Al3 Ti2 Zr1 (Cmmm) was studied in r2SCAN, where its volume equals 17 Å³/atom.

Al1 Ga4 In1 (C2/m) was studied in r2SCAN, where its volume equals 20 Å³/atom.

Within r2SCAN, Mo3 Rh1 (Fm-3m) is found to have a volume of 15 Å³/atom.

Within r2SCAN, Ba2 Nd1 O6 Ru1 (C2/m) is found to have a volume of 15 Å³/atom.

As1 In6 P3 Sb2 (P3m1) ([1-100] axis strained uniaxially by -1.5%) was studied in SG4, where its volume equals 29 Å³/atom.

Within rVV10, Br1 C7 F4 N1 (Pna2_1) (at p = 4 GPa) is found to have a volume of 12 Å³/atom. In the lab, Br1 C7 F4 N1 (Pna21) at ambient pressure shows a volume of 14.34 Å³/atom (180 K, diffraction).

Ba2MgAsP (Cmc21) was studied in r2SCAN+rVV10, where its volume equals 31 Å³/atom.

Within r2SCAN, VPd6Zn5 (Cmmm) is found to have a volume of 14 Å³/atom.

Ag4Pb2Se3S3 (Cm) (1 + 1 superlattice) was studied in r2SCAN, where its volume equals 27 Å³/atom.

Within PBEsol, Ag3 Pt2 Ti3 (R-3m) (SL with (m, n) = (1, 1)) is found to have a volume of 16 Å³/atom.

Within r2SCAN, Ag4 Y1 Zn2 (I4/mmm) is found to have a volume of 18 Å³/atom.

B1 N1 Ta4 (I-4m2) was studied in PBEsol, where its volume equals 14 Å³/atom.